Experimental results

CdMoH8C4N2O4F4 (P3221, Z = 3, 153 K, diffraction) by measurement -> conventional cell volume 783.5 Å³, or 10.88 Å³ per atom
Cu4Bi4S9 (Pnma, Z = 4, diffraction) by measurement -> conventional cell volume 1468 Å³, or 21.58 Å³ per atom